Simulation summary

According to DFT-HSE06, Au1 Ba1 Lu1 Se3 (Cmcm) has a calculated band gap of 1.97 eV. At the DFT-HSE06 level, ThNCl (thorium nitride chloride) (P4/nmm) shows a calculated band gap of 3.58 eV. Experiment gives it a band gap of 3.79 eV (UV-vis diffuse reflectance). According to DFT-PBE, Bi1 La1 Zr1 (P4/nmm) has a volume of 29.6 Å³/atom. At the MS2 level, Sc3SnC (Pm-3m) shows a volume of 18.6 Å³/atom. According to DFT-r2SCAN, Ga1 Gd3 O6 (Cmc21) has a largest atomic moment of 6.86 μB, a magnetisation of 0.00 T and a lead of parallel spins over the best other order of -3 meV per magnetic atom. At the DFT-PBEsol level, bcc potassium (uniaxial strain ∥ [110]: +2%) shows a density of 0.915 g/cm³, a mean distance to the nearest neighbour of 4.520 Å, a shortest distance from K to its first shell of neighbours of 4.520 Å, a longest distance from K to its first shell of neighbours of 4.521 Å and a mean transverse strain of -0.988 %. Measurements on unstrained K (Im-3m) find a density of 0.862 g/cm³ (at STP). According to DFT-PBE, S substituting for P in Ga2NP (P3m1) (under -4.5% of biaxial strain in the (0001) plane, 11.1% S) has a density of states within about 0.4 eV of the Fermi level of 0.097 states/eV per atom. According to DFT-PBEsol, GeP (Fm-3m) has a calculated band gap of 0.00 eV. In the lab, GeP (C2/m) shows a band gap of 0.9 eV. According to PBE+D3(BJ), a two-dimensional structure of ordered MoS0.25Te1.75 (Pm) (1 monolayer) has a cleavage energy of 0.59 J/m2. At the DFT (LDA) level, Cd1 Pb1 Se2 (R-3m) shows an elastic constant C33 of 93.20 GPa, an elastic constant C44 of 34.79 GPa, a Poisson's ratio (Hill average) of 0.314, a longitudinal speed of sound in a polycrystal of 3.603 km/s, a transverse speed of sound in a polycrystal of 1.874 km/s and an elastic Debye temperature of 215.2 K. At the DFT-r2SCAN level, NaPb3 (Pm-3m) shows a share of sunlight that a flat surface absorbs of 19 %, a plasmonic quality −ε1/ε2 at 555 nm of 1.77, a reflectance at 555 nm of 85 %, a transmittance of daylight through a film 10 nm thick of 21 % and a contrast of the reflectance between polarisations at 555 nm of 0 points. According to an optimally tuned hybrid (PBE-based), Al2 S4 Te1 (I4/m) has a tuned share of exact exchange at short range of 31.4 % and a spread of the Wannier function that it's tuned on of 2.57 Å². At the DFT (LDA) level, Mo1 N3 Ta2 (P-6m2) shows a formation energy of -1.26 eV/atom. According to DFT-PBE, Al1 La2 Rh1 S6 (P21/c) has a calculated least direct gap of 0.70 eV. At the r²SCAN+rVV10 level, Cs1 Cu1 Se2 Zn1 (Cccm) shows a density of 5.69 g/cm³, an energy above competing phases of 17 meV/atom and a cohesive energy of 3.27 eV/atom. At the DFT-r2SCAN level, Cs5Al2F11 (P4mm) shows a volume of 19.3 Å³/atom. At the r²SCAN+U level, MnTeO3 (manganese tellurite) (P63mc) shows a largest altermagnetic splitting of 0.06 eV and a lead of the best altermagnetic order over the best other of 0.0 meV per magnetic atom. According to DFT-r2SCAN, ReSi2 (rhenium disilicide) (P4/mmm) has a net magnetic moment of 0.00 μB/atom. According to DFT-PBEsol, AlInGa4P4As2 (Cm) has a volume of 21.8 Å³/atom. At the PBEsol+DMFT at 600 K, paramagnetic level, Cl6 Cr1 Cs2 Mn1 (I4/mmm) (double counting: following, kelvin: 600) shows a paramagnet's largest lasting local moment along one axis by DMFT of 4.8 μB. According to r²SCAN+rVV10, BaGaGeH (P3m1) has a net magnetic moment of 0.00 μB/atom. According to DFT-r2SCAN, Ag1 Cu1 Sn2 (P3m1) has a density of states within about 0.2 eV of the Fermi level of 0.426 states/eV per atom, a Drude plasma energy (mean over directions) of 8.323 eV, a Drude plasma energy (in the basal plane) of 8.429 eV, a Drude plasma energy (along c) of 8.106 eV, a resistivity times mean free path, ρλ (mean over directions) of 8.277 10⁻¹⁶ Ω m² and a resistivity times mean free path, ρλ (in the basal plane) of 8.059 10⁻¹⁶ Ω m². At the PBE0 level, Cs2LiVO4 (Cmc21) (+2% biaxial strain in the (001) plane) shows a calculated smallest direct gap of 6.394 eV. At the DFT-r2SCAN level, CrCl2 (P4/mbm) shows a net magnetic moment of 0.00 μB/atom. According to DFT-r2SCAN, In1 Lu1 Mg1 Pt1 (F-43m) has a density of 11.00 g/cm³, a cohesive energy of 4.24 eV/atom and a states at Fermi level of 0.19 per eV per atom. According to DFT-r2SCAN, O4 Ti1 W1 (P-421m) has a formation energy of -2.64 eV/atom. According to DFT-r2SCAN, Ca2ReOs3 (P63/mmc) has a density of 12.97 g/cm³, a cohesive energy of 5.93 eV/atom and a states at Fermi level of 0.876 per eV per atom. According to r²SCAN+rVV10, ScGaSeS2 (P-3m1) has a density of 3.73 g/cm³, an energy above competing phases of 30 meV/atom and a cohesive energy of 4.65 eV/atom. At the r²SCAN+rVV10 level, Cl8 Sn1 Th1 (C2) shows a volume of 26.3 Å³/atom. According to r²SCAN+rVV10, Cu1 F1 Ra1 Se1 (P4/nmm) has a volume of 21.3 Å³/atom. At the DFT-PBE level, Hf1 O6 Sr1 Ti2 (R32) (at 6 GPa) shows a density of states within about 0.2 eV of the Fermi level of 0.418 states/eV per atom, a spin polarisation near the Fermi level of 41.27 % and a largest spin moment on one atom of 0.401 μB. At the DFT-r2SCAN level, Li5MgSi2 (P-4m2) shows a phonon-limited resistivity at 300 K along the best direction in r2SCAN of 16.30 μΩ cm, a ratio of the highest to the lowest resistivity by direction in r2SCAN of 1, a phonon-limited resistivity at 77 K by Ziman's formula in r2SCAN of 1.58 μΩ cm, a rise of the phonon-limited resistivity with temperature at 300 K of 0.41 % per K, a Drude lifetime of the electrons at 300 K in r2SCAN of 15.5 fs and a plasma energy in r2SCAN of 4.40 eV.